- BeCuGaTe₃ (#9): TPSS directionally averaged hole effective mass (harmonic mean) 0.246 m_e
- Y₂Ru₂Sn (#15): r²SCAN stiffness coefficient c44 35.0 GPa, stiffness coefficient c55 43.2 GPa, stiffness coefficient c66 52.6 GPa, stiffness coefficient c15 -21.5 GPa, stiffness coefficient c25 2.7 GPa, stiffness coefficient c35 -2.8 GPa
- Lu₄HfN₅ (#139): r²SCAN shear modulus G 164 GPa, elastic modulus 387 GPa
- La₃AgAl₃Ge₂ (#189): r²SCAN formation energy per atom -0.6 eV per atom
- Y₄SnPS₂ (#10): r²SCAN mean net atomic charge of Y from Bader analysis 1.77 e, mean net atomic charge of Sn from Bader analysis -1.90 e, mean net atomic charge of P from Bader analysis -1.99 e, mean net atomic charge of S from Bader analysis -1.59 e
- WO₃ (#113), Cu interstitial: HSE06 (remark: The perfect crystal gains by a distortion that a defect or a carrier set off in another calculation, so it is probably unstable at 0 K, and these numbers are for the undistorted form) (+3/+2) thermodynamic transition level above the valence band edge 0.19 eV, (+3/+2) thermodynamic transition level below the conduction band edge 2.28 eV, (+2/+1) thermodynamic transition level above the valence band edge 2.15 eV, (+2/+1) thermodynamic transition level below the conduction band edge 0.33 eV, (+1/0) thermodynamic transition level above the valence band edge 2.47 eV, (+1/0) thermodynamic transition level below the conduction band edge 0.01 eV
- TiTa₂Ru₆Al₃ (#164), neutral Ru vacancy (next to 4 Al and 4 Ta), 36-atom supercell, elemental reference states: PBEsol formation energy E_f 2.8 eV
- Fe₉Al₈In₄ (#1): PBEsol unit-cell edge length a 6.319 Å, unit cell dimension b 6.488 Å, c lattice constant 7.937 Å, mass per unit volume 6.519 g cm⁻³, nearest-neighbor distance averaged over all atoms 2.471 Å, minimum first-shell distance around In 2.545 Å
- CO2 (R-3m), at 0.5 GPa: PET-OMat-S+D3(BJ) (machine-learned potential) mean atomic volume 14 Å³ per atom; vs expt.: CO2 (Pa-3) at ambient pressure: volume = 14.82 Å³/atom (150 K, diffraction)
- (101̄1)-oriented Sc₂InSe surface (#194), terminated by Sc over Se: r²SCAN WF 3.0 eV
- Ba₂Zn₂As₃ (#12): r²SCAN theoretical E_g 0.3 eV
- ordered Mg₀.₂Zn₀.₈Te (#156), T = 300 K: r2SCAN+rVV10 κ_L 11 W m-1 K-1, κ_lat without phonon-isotope scattering 11 W m-1 K-1, lattice contribution to the thermal conductivity with 100 nm grains 4.4 W m-1 K-1, lattice thermal diffusivity 7.9 mm²/s, heat capacity at constant volume (C_v) 1.36 MJ/(m³ K), heat-capacity-weighted relative anharmonic linewidth (% of phonon frequency) 1.0
- BaSrWMoO₈ (#82): r²SCAN wavenumber of the lowest-lying optical phonon at the Brillouin zone centre (negative if imaginary) 77.10 cm^-1
- La2Ni2O5 (P42/m): r2SCAN with spin–orbit coupling hole-band spin splitting 0.00 meV, valence-band spin-splitting coefficient α 0.00 eV Å, conduction band spin-splitting energy 0.00 meV, CB spin-splitting coefficient α 0.00 eV Å
- R3m MoS2(0001) on Fm-3m SnTe(100): r2SCAN+rVV10 work of interfacial separation 0.376 J m⁻², shortest nearest-neighbor distance across the interface 3.50 Å, interface dipole (ID) 0.363 eV
- Hf₂SiAsTe₂ (#115), two-dimensional (2D) nanosheet, 1L: PBEsol density of states within about 0.2 eV of the Fermi energy 0.218 states/eV per atom
- Pd₂Pt₂Al (#12), same cell size and shape as Ni₂Pt₂Al: optB88-vdW density of states within about 0.2 eV of the Fermi energy 0.720 states/eV per atom
- zinc-blende InP: r2SCAN+rVV10 specific heat capacity at constant volume c_V (T = 298 K) 0.308 J/(g K)
- (100)-oriented Pd₅GaP surface (#123), terminated by Pd₃P over Pd₂Ga and, on the other side, terminated by Pd₂Ga over Pd₃P: r²SCAN mean surface excess energy per unit area 1.47 J m⁻², average of the principal surface stresses (mean of both faces, tension positive) 1.6 N/m
- TlGeCl2F (P21/m): r2SCAN+rVV10 closest Ge–F contact distance 1.81 Å, closest Ge–Cl contact distance 2.36 Å, closest Tl–F contact distance 2.81 Å
- Ta₂W₂S₇Te (#1), neutral S vacancy (site 2 of 7), 24-atom supercell, elemental reference states: PET-OMat-S (machine-learned potential) (remark: doubtful: it includes the strain energy of another functional's geometry) formation energy E_f 3.5 eV
- Ge₂AsS₂ (#12): r2SCAN with spin–orbit coupling (remark: The undoped crystal's own electrons and holes change the coefficient by 10 μV/K or more up to 10²¹ per cm³ at 300 K, up to 10²¹ at 600 K and up to 10²¹ at 900 K, and the second set's often at heavier doping and lower temperature too. Those values hang on the overlap, and on giving electrons and holes the same relaxation time. r2SCAN can close a real gap. HSE06 gives these bands no gap) undoped conductivity σ divided by scattering time τ at 300 K 120 ×10¹⁸ per Ω m s, undoped conductivity σ divided by scattering time τ at 600 K 120 ×10¹⁸ per Ω m s, undoped conductivity σ divided by scattering time τ at 900 K 120 ×10¹⁸ per Ω m s
- BaZn₂O₃ (#71): PBEsol formation energy per atom -1.9 eV per atom
- Sc₂NiB₆ (#55): r²SCAN mean atomic volume 9 Å³ per atom